At the r²SCAN level, BaAgAl3 [I4mm] (remark: metallic, and in good metals electrons carry most of the heat) shows an electronic thermal conductivity by Wiedemann Franz at 300 K of 30 W/(m K), a bulk over shear modulus of 1.66, a longitudinal sound speed of 4.71 km/s, a transverse sound speed of 2.72 km/s, a mean sound speed of 3.02 km/s, a Debye temperature of 314 K and a minimum lattice thermal conductivity of 0.69 W/(m K).
According to r2SCAN+rVV10, tetragonal MgF2(100)/orthorhombic Ba5Sb4(100), coincidence cell 3 has a work of separation of 0.769 J/m², a shortest distance across of 2.60 Å and an interface dipole of 0.235 eV.
According to r2SCAN+U, Cu2NiSnO4 [P2/m] has a hole mass (along b) of 1.4 m_e, a hole mass (at 6° from a) of 1.8 m_e and a hole mass (at 6° from the normal to the ab plane) of 5.0 m_e.
According to r²SCAN, orthorhombic YAuGa4 [Cmcm] has an electrons per atom (filled shells, Y 4d) of 2.2, a band centre from the Fermi level (filled shells, Y 4d) of -2.95 eV, an electrons per atom (filled shells, Au 5d) of 9.4, a band centre from the Fermi level (filled shells, Au 5d) of -6.15 eV, an electrons per atom (filled shells, Ga 4s) of 1.1 and a band centre from the Fermi level (filled shells, Ga 4s) of -6.64 eV.
At the r²SCAN level, orthorhombic V2MnGe [Ama2] shows a states at the Fermi level of 0.41 per eV per atom.
At the a hybrid's calculation of manganese's light (HSE06 ΔSCF on r2SCAN+U's structure, scaled to measurement) level, Mg27Te16Se7S4 [F-43m] shows an energy of Mn²⁺'s emission of 2.46 eV.
According to r2SCAN+D3(BJ)-ATM, trigonal CsPtO6I [P312] has a lowest optical phonon at the zone centre (negative if imaginary) of 52.54 cm⁻¹, a mean electronic relative permittivity of 3.697, a long-wavelength refractive index (mean over directions) of 1.923 and a birefringence (extraordinary less ordinary index) of -0.455.
At the r2SCAN+rVV10 level, tetragonal CuGaTe2(110)/tetragonal RbN3(112) shows a work of separation of 0.373 J/m², a shortest distance across of 2.05 Å and an interface dipole of 2.32 eV.
According to r²SCAN, monoclinic Ba8CuSi16 [Pm] has a volume of 28.8 Å³/atom.
According to r²SCAN, SrNi5Sn2 [Immm] has a states at Fermi level with spin-orbit coupling of 0.88 per eV per atom.
At the r²SCAN level, monoclinic Sc6Bi2SbSe3 [C2/m] shows an elastic constant (C11) of 162 GPa, an elastic constant (C12) of 30.8 GPa, an elastic constant (C13) of 32.6 GPa, an elastic constant (C22) of 127 GPa, an elastic constant (C23) of 61.1 GPa and an elastic constant (C33) of 131 GPa.
At the GGA-PBEsol level, tetragonal Ti2SiC [P4/mmm] (+1% uniaxial deformation along [100]) shows a lowest optical phonon at the zone centre (negative if imaginary) of 26.84 cm⁻¹.